| crystal | space group | case | measured | theory | remark | result |
|---|---|---|---|---|---|---|
| La6CrO12 | R-3 | electrons | - | HSE06 with spin–orbit coupling | The electrons are so heavy that they may hop rather than move in bands, which the calculation assumes | maximum PF/τ at room temperature 3.9 ×10¹⁰ W/(m K² s); maximum PF/τ at 600 K 2.8 ×10¹⁰ W/(m K² s); maximum PF/τ at 900 K 2.1 ×10¹⁰ W/(m K² s) |
| orthorhombic Au1 Sc3 Zn1 | Cmcm | - | - | DFT (r2SCAN) | - | ω_p 2.66 eV; root mean square (RMS) electron velocity on the Fermi surface 3.03 ×10⁵ m/s; interconnect figure of merit ρλ 23.5 ×10⁻¹⁶ Ω m²; minimum plasma energy ħω_p 1.23 eV; ħω_p (max) 3.19 eV; ρ × λ (best axis) 17.1 ×10⁻¹⁶ Ω m² |
| monoclinic Co1 Mn2 Y1 | P2/c | - | - | DFT (r2SCAN) | - | formation energy -0.07 eV per atom |
| SrMn2P2 | P-3m1 | - | - | the RPA on formation and cohesion (on r2SCAN's orbitals) | from α-Mn | compound formation energy from RPA total energies -0.93 eV per atom |
| InGaP2(112) [zincblende (110)]/Ga2AsP(100) [zincblende (110)] heterostructure, coincidence cell 3 | - | - | - | r2SCAN+rVV10 with HSE06 band edges | not checked against measurements | valence band step from Ga2AsP to InGaP2 -0.19 eV; conduction band step from Ga2AsP to InGaP2 -0.17 eV |
| RbCdAlF6 | Imma | - | - | DFT (r2SCAN) | - | convex hull distance ΔE_hull 8 meV per atom; E_coh 4.45 eV per atom; ρ_calc 4.20 g/cc |
| β-(In0.125Ga0.875)2O3/β-(Al0.75Ga0.25)2O3 heterojunction, strained to β-Al0.5Ga1.5O3 (010) | - | - | - | a dielectric-dependent hybrid with spin–orbit coupling | this method failed a lab check: barrier for holes | valence band step from β-(Al0.75Ga0.25)2O3 to β-(In0.125Ga0.875)2O3 0.120 eV |
| orthorhombic Nb1 Po2 Rb3 Se2 | Fmm2 | - | - | r2SCAN+rVV10 | - | occupation n_4p per Rb atom 6.0; occupied Rb 4p band centre relative to the VBM -10.92 eV; occupation n_4d per Nb atom 3.9; occupied Nb 4d band centre relative to the VBM -2.10 eV; occupation n_6p per Po atom 4.8; occupied Po 6p band centre relative to the VBM -1.11 eV |
| film of Ni3Ge on Si(110) | - | - | - | DFT (r2SCAN) | - | interface energy per unit area 0.324 J m-2 |
| a-LaO (atomic ratio La:O = 40:60) | - | substitutional Ca impurity at the La site | - | hybrid DFT (HSE06) | this method missed its lab check; a learned potential made the glass | standard deviation over sites of the vertical charge transition level above the VBM, charge 0 to -1 0.16 eV |
| hexagonal Al1 Cd1 Gd3 S7 | P6_3 | T/K = 600 | - | DFT (r2SCAN) | - | 50% quantile of the κ_L-weighted phonon frequency distribution for a 100 nm grain size 35 cm⁻¹; 90% quantile of the κ_L-weighted phonon frequency distribution for a 100 nm grain size 104 cm⁻¹ |
| Zn2SnSiP4 | I-4 | Sb on Sn's site | - | r2SCAN with HSE06 band edges | - | number of unpaired electrons per defect of charge +1 0.00; number of unpaired electrons per defect of charge 0 1; number of unpaired electrons per defect of charge -1 0.00 |
| CsDyCdSe3 | Cmcm | - | - | r2SCAN+rVV10 | - | distance between the nearest cadmium and selenium atoms 2.59 angstrom; distance between the nearest dysprosium and selenium atoms 2.90 angstrom; distance between the nearest cesium and selenium atoms 3.60 angstrom |
| cubic Co1 Ge4 Li3 Mn4 Ni4 | P-43m | - | - | DFT (r2SCAN) | - | ρ_calc 7.00 g/cc; energy relative to competing phases 24 meV per atom; E_coh 3.85 eV per atom; DOS at E_F 0.18 per eV per atom |
| orthorhombic ordered Cd0.5Zn0.5Sb2 | P2_12_12_1 | - | - | hybrid DFT (HSE06) | - | calculated minimum direct energy gap 1.23 eV |
| zinc-blende Ge0.5Si0.5 | - | substitutional Ba impurity at the Ge site | - | r2SCAN with HSE06 band edges | further charges may be stable | number of unpaired electrons per defect of charge 0 0.00; number of unpaired electrons per defect of charge -1 1; number of unpaired electrons per defect of charge -2 0.00 |
| NaPtAsS2 | P21 | (001) surface, against: InP | - | HSE06, as a correction to r2SCAN+rVV10 | - | surface IP_HSE06 4.89 eV; surface electron affinity (EA) from the HSE06 hybrid functional 2.32 eV |
| GdFe2Si2 | I4/mmm | - | - | DFT (r2SCAN) | - | K_0 126 GPa |
| Sr2PdF6 | Cmce | - | - | DFT (r2SCAN) | - | electron DOS effective mass 32 m_0; effective density of states for electrons at room temperature 4.6e+21 cm^-3; energy separation between the two lowest conduction bands 0.00 eV; effective mass of a hole (m*_h) 42 m_0; DOS effective mass m*_DOS (holes) 29 m_0; N_v at room temperature 4e+21 cm^-3 |
| orthorhombic Cl7 Ga2 K1 | Pna2_1 | - | - | r2SCAN+rVV10 | - | upper limit of the phonon spectrum 423 cm⁻¹; frequency of the uppermost LO branch as q → 0 423 cm⁻¹; average phonon wavenumber 167 cm⁻¹; Debye temperature Θ_D based on the mean phonon frequency ⟨ω⟩ 321 K; largest phonon band gap 102 cm⁻¹; zero-point energy (ZPE) 31.1 meV per atom |
| tetragonal As4 Ba4 Hf1 | P4_2/nmc | (210) slab, terminated by Ba (out of BaAs) over As (out of BaAs), Ba (out of BaAs), As (out of BaAs), Ba (out of BaAs), Hf, As (out of BaAs) and BaAs, from the bulk band edges | - | r2SCAN+rVV10 | - | surface ionization energy 3.02 eV |
| YNiSb | F-43m | - | volume = 20.96 Å³/atom (diffraction) | DFT (r2SCAN) | - | atomic volume 21.2 A^3/atom |
| Bi4Ti3O12 | Pc | V on Ti's site, site 2a at 0.58 0.25 0.36 | - | r2SCAN with HSE06 band edges | - | ε(1+/0) − E_v 2.27 eV; E_c − ε(1+/0) 1.56 eV; ε(0/1-) − E_v 2.83 eV; ε(1-/2-) − E_v 3.28 eV |
| cubic Cu4 Pd3 Zn1 | Im-3m | - | - | SOGGA | - | formation energy -0.15 eV per atom |
| Ti4CN | Pmma | 2 + 2 superlattice | - | DFT (r2SCAN) | - | atomic volume 13.0 A^3/atom |
| triclinic Ba4 Br2 Cl1 I1 N4 Si2 | P1 | - | - | HSE06+BSE | - | lowest direct exciton binding energy 1.282 eV |
| monoclinic S3 Sc1 Sn1 | C2/m | - | - | DFT (r2SCAN) | - | formation energy -1.29 eV per atom |
| orthorhombic Ga1 Mn5 N2 | Cmcm | - | - | DFT (r2SCAN) | - | K_0 110 GPa |
| CoSi | Pnma | - | - | DFT (r2SCAN) | - | magnetic moment per atom 0.00 Bohr magnetons per atom |
| hexagonal Cu2 In3 Mg3 Rh1 | P-62m | - | - | DFT (r2SCAN) | - | occupation n_4d per Rh atom 8.8; rhodium 4d band centre (filled states only, Fermi level at zero) -2.17 eV; occupation n_3d per Cu atom 9.8; copper 3d band centre (filled states only, Fermi level at zero) -3.17 eV; occupation n_5s per In atom 1.4; indium 5s band centre (filled states only, Fermi level at zero) -5.71 eV |
| LaFeO3(110)/BeO(0001)A | - | - | - | r2SCAN+rVV10 | - | ideal work of separation (W_sep) 2.31 J m-2; shortest interatomic distance across the interface 1.51 angstrom; interfacial dipole energy 0.62 eV |
| ZnInON | Pmc21 | at 600 K | - | DFT (r2SCAN) | - | 50% quantile of the κ_L-weighted phonon frequency distribution for a 100 nm grain size 84 cm⁻¹; 90% quantile of the κ_L-weighted phonon frequency distribution for a 100 nm grain size 172 cm⁻¹ |